Q: What does HSE06 hybrid DFT give for Cu2GaSi (P4/mmm) (remark: doubtful)?
A: The Fermi-surface average of vF is 9.672 10⁵ m/s.

Task: estimate the r2SCAN meta-GGA result for trigonal BiCsF₆K (P3̄1c, No. 163).
Answer: EFG Vzz (F) 11.3 ×10²¹ V/m² and η of the EFG at F 0.03

Task: estimate the G0W0 from HSE06 with spin-orbit coupling result for tetragonal Hg₄S₃Te (I4̄2m, No. 121) (start: HSE06).
Answer: energy margin of the topological classification (G0W0) 0.16 eV and signed inversion gap at the G0W0 level (negative when bands are inverted) 0.16 eV

Task: estimate the r2SCAN meta-GGA result for orthorhombic Ag₅YZn₇ (Imm2, No. 44).
Answer: CIE L* 88, CIE a* 2, CIE b* 13 and C*ab 13

Task: estimate the r2SCAN meta-GGA result for RhZn (Pm-3m).
Answer: Fermi-level DOS projected onto Rh 4d orbitals (per eV per Rh atom) 0.69 and Fermi-level DOS projected onto Zn 3d orbitals (per eV per Zn atom) 0.023

Q: What does at 0 K, r²SCAN give for hexagonal B₂K₃O₁₂Ta₃ (P6̄2m, No. 189)?
A: The max. clamped EO coefficient rij is 0.87 pm/V, the max. n³r^S/ε (ε parallel to the field) is 0.32 pm/V and the clamped Pockels figure of merit n³r maximised over direction is 6.4 pm/V.

Q: What does DFT (PBEsol) give for monoclinic NbPd₈Ti₃ (C2/m, No. 12)?
A: The avg. NN distance at the Ti site (12 neighbors) is 2.769 angstrom.

Q: What does r2SCAN meta-GGA give for V8Mn (I4/mmm)?
A: The volume-normalized absorption cross section of a small nanosphere in water (400–700 nm) is 10 μm²/μm³ and the volume-normalized absorption cross section of a small nanosphere in water (700–1350 nm) is 4.9 μm²/μm³.

Q: What does r2SCAN meta-GGA give for tetragonal MgNbPd₆ (P4/mmm, No. 123)?
A: The shear modulus is 79.9 GPa, the tensile modulus is 208 GPa, the Poisson's ratio σ is 0.30, the calculated density is 10.3 g/cc, the bulk modulus of elasticity is 176 GPa and the elastic anisotropy index Aᵁ is 0.73.

Task: estimate the r2SCAN meta-GGA result for rhombohedral La₆O₁₂Tc (R3̄, No. 148) (remark: the magnetic order is undecided).
Answer: total magnetic moment per atom 0.05 Bohr magnetons per atom

Task: estimate the r2SCAN meta-GGA result for ThCu2Sn2 (P4/nmm).
Answer: calculated E_gap 0.00 eV

Q: What does r²SCAN+rVV10 with HSE06 band edges give for the point defect O_Bi in orthorhombic Ba₂BiMgSb (Cmc2₁, No. 36)?
A: The PL FWHM (300 K, hole capture, initial charge 0) is 0.32 eV.

Q: What does HSE06 hybrid DFT give for orthorhombic Pb₃Pt₄SiTi₄ (Pmm2, No. 25)?
A: The calculated lowest direct band-gap energy E_dir is 1.089 eV.

Task: estimate the HSE06 hybrid DFT result for trigonal Bi₂CaO₆ (P3̄1m, No. 162) ((0001)-plane biaxial strain: +0.5%).
Answer: calculated lowest direct band-gap energy E_dir 2.971 eV, energy difference ΔE with respect to the unstrained lattice 0.587 meV atom⁻¹ and average in-plane stress (tensile positive) 1.276 GPa

Task: estimate the HSE06 hybrid DFT result for Na2ThSb2 (P-3m1) (+0.75% shear strain between [1-100] and [11-20]) (remark: doubtful).
Answer: electron band mass 0.55 m_0

Q: What does r²SCAN+rVV10 give for hexagonal Sb₅Sm₃Ti (P6₃/mcm, No. 193)?
A: The bulk modulus B0 is 73 GPa.

Q: What does r2SCAN meta-GGA give for GdPt2 (Fd-3m)?
A: The volume-normalized absorption cross section of a small nanosphere in water (400–700 nm) is 11 μm²/μm³ and the volume-normalized absorption cross section of a small nanosphere in water (700–1350 nm) is 4.5 μm²/μm³.

Q: What does r2SCAN meta-GGA give for orthorhombic Al₂Ca₆Ga (Immm, No. 71)?
A: The shear modulus is 17.0 GPa, the tensile modulus is 42.4 GPa, the Poisson's ratio σ is 0.25, the calculated density is 2.15 g/cc, the bulk modulus of elasticity is 27.5 GPa and the elastic anisotropy index Aᵁ is 0.28.

Task: estimate the r2SCAN meta-GGA result for tetragonal Au₄GaIn₃Sr₂ (P4̄m2, No. 115).
Answer: density of states at the Fermi energy 0.43 per eV per atom

Q: What does r2SCAN meta-GGA give for Mn2Ni3IrGa2 (P-4m2)?
A: The μ_0M_s is 1.11 T and the P(EF) is -23 %.

Task: estimate the HSE06 hybrid DFT result for the La_Zr-Ge_Zr complex in monoclinic zirconium dioxide (P2₁/c, No. 14) (remark: the host may rearrange around Ge_Zr–La_Zr(+1)).
Answer: magnetic moment (q = +1) 2 Bohr magnetons

Task: estimate the PET-OMAD-S (machine-learned potential) result for Li2InGaSe4 (I-42m).
Answer: mean atomic volume 23.4 A^3/atom

Q: What does r2SCAN meta-GGA give for LuWO4Cl (P-1) (at 300 K)?
A: The cubic force at classical thermal amplitudes (% of harmonic) is 14, the Γ_4ph as a percentage of Γ_total for heat-carrying phonons is 12 and the coherences' conductivity κC as a percentage of total lattice thermal conductivity is 9.

Q: What does HSE06 hybrid DFT give for hexagonal germanium arsenide (GeAs) (P6₃/mmc, No. 194)?
A: The calculated min. direct gap is 1.24 eV and the calculated E_gap with SO coupling is 0.57 eV.
In the lab, GeAs (monoclinic layered, C2/m) shows a band gap of 0.8 eV (single crystal, 77 K, scanning tunnelling spectroscopy).